Simulation summary

When Ir2RhPt (I-4m2) is calculated with PBEsol+DMFT, the γ is 10.436 mJ/(mol K²).

When Ca$_{6}$GeO$_{8}$ (#225) is calculated with r2SCAN, quasi-harmonic to first order, at constant pressure, with the electrons' part, if any, the heat capacity at constant pressure at 300 K (r2SCAN) is 309 J/(mol K).

When La$_{2}$MnP$_{3}$Pt$_{7}$ (#119) is calculated with r2SCAN meta-GGA, the E$_{hull}$ is 0.0 meV atom⁻¹, the energy of cohesion is 5.78 eV per atom, the density of states at the Fermi energy is 0.40 per eV per atom, the band value of the electronic specific heat coefficient is 12.1 mJ/(mol K²), the theoretical density is 12.95 g/cm^3 and the ΔE$_{f}$ with SOC is -1.056 eV per atom.

We ran r2SCAN meta-GGA on Co$_{4}$FePt (#191) and found that its E$_{hull}$ is 94 meV atom⁻¹, its energy of cohesion is 4.93 eV per atom, its density of states at the Fermi energy is 0.63 per eV per atom, its band value of the electronic specific heat coefficient is 8.88 mJ/(mol K²), its theoretical density is 11.28 g/cm^3 and its ΔE$_{f}$ with SOC is -0.053 eV per atom.

When IrMoRh$_{2}$ (#38) is calculated with r2SCAN meta-GGA, the E$_{hull}$ is 0.0 meV atom⁻¹, the energy of cohesion is 6.21 eV per atom, the density of states at the Fermi energy is 0.73 per eV per atom, the band value of the electronic specific heat coefficient is 6.92 mJ/(mol K²), the theoretical density is 14.52 g/cm^3 and the ΔE$_{f}$ with SOC is -0.304 eV per atom.

We ran r2SCAN meta-GGA on Au$_{10}$Cd$_{3}$Y$_{4}$ (#64) and found that its E$_{hull}$ is 0.0 meV atom⁻¹, its energy of cohesion is 3.91 eV per atom, its density of states at the Fermi energy is 0.43 per eV per atom, its band value of the electronic specific heat coefficient is 17.2 mJ/(mol K²), its theoretical density is 12.7 g/cm^3 and its ΔE$_{f}$ with SOC is -0.750 eV per atom.

We ran r2SCAN meta-GGA on Pd3Bi with Fe on 5 of 24 Pd sites (remark: it fails the test of stability) and found that its excess volume relative to the pure elements is -14.0 %, its formation enthalpy ΔH$_{f}$ is -0.123 eV/atom and its energy with respect to the most stable combination of other phases is 0.10 eV/atom.

We ran r2SCAN meta-GGA on Am$_{6}$O$_{12}$V (#148) and found that its E$_{hull}$ is 22 meV atom⁻¹, its energy of cohesion is 5.89 eV per atom, its density of states at the Fermi energy is 0.49 per eV per atom, its band value of the electronic specific heat coefficient is 21.8 mJ/(mol K²), its theoretical density is 10.56 g/cm^3 and its ΔE$_{f}$ with SOC is -3.197 eV per atom.

We ran r2SCAN+rVV10 on Ag$_{3}$AuCl$_{8}$ (#12) and found that its E$_{hull}$ is 15 meV atom⁻¹, its energy of cohesion is 2.54 eV per atom, its density of states at the Fermi energy is 0.38 per eV per atom, its band value of the electronic specific heat coefficient is 10.7 mJ/(mol K²), its theoretical density is 4.59 g/cm^3 and its ΔE$_{f}$ with SOC is -0.564 eV per atom.

When BiSc$_{2}$Te (#57) is calculated with r2SCAN+rVV10, quasi-harmonic to first order, at constant pressure, with the electrons' part, if any, the heat capacity at constant pressure at 300 K (r2SCAN) is 98.4 J/(mol K).

When an ordered Zr$_{0.5}$Ti$_{0.5}$Fe(110) slab (#123) (thickness t = 8.5 Å) is calculated with PBEsol+DMFT, the γ is 8.266 mJ/(mol K²).

When CrCo4Rh2Pd (P-4m2) is calculated with PBEsol+DMFT, the γ is 55.560 mJ/(mol K²).

We ran PBEsol+DMFT on 2H-NbSe2 (P63/mmc) and found that its γ is 8.388 mJ/(mol K²). As measured, it has a Sommerfeld coefficient of 19.08 mJ/(mol K²) (from 0.6 to 10 K, by relaxation calorimetry, on a single crystal).

We ran ab initio molecular dynamics (r2SCAN, at a learned potential's melting point) on GaIn$_{3}$Zr$_{5}$ (#193) and found that its latent heat of melting from ab initio MD is 237.6 kJ/mol, its relative volume change upon fusion is 4.6 %, its mean atomic volume of the crystal at the computed melting point from first-principles molecular dynamics is 23.00 Å³ per atom, its mass density of the liquid phase from first-principles molecular dynamics at the computed melting point is 6.68 g/cm^3, its mean self-diffusion coefficient D of the liquid at the calculated melting temperature from ab initio molecular dynamics is 0.8 10⁻⁵ cm²/s and its electronic DOS at E$_{F}$ of the melt from ab initio molecular dynamics at the calculated melting temperature is 0.90 per eV and atom.

When Ba$_{2}$Ge$_{4}$InZn$_{3}$ (#115) is calculated with r2SCAN meta-GGA, the E$_{hull}$ is 19 meV atom⁻¹, the energy of cohesion is 3.07 eV per atom, the density of states at the Fermi energy is 0.21 per eV per atom, the band value of the electronic specific heat coefficient is 5.0 mJ/(mol K²) and the theoretical density is 6.38 g/cm^3.

We ran r2SCAN meta-GGA on CuMg$_{2}$Pd (#123) and found that its E$_{hull}$ is 37 meV atom⁻¹, its energy of cohesion is 3.24 eV per atom, its density of states at the Fermi energy is 0.33 per eV per atom, its band value of the electronic specific heat coefficient is 3.16 mJ/(mol K²) and its theoretical density is 5.86 g/cm^3.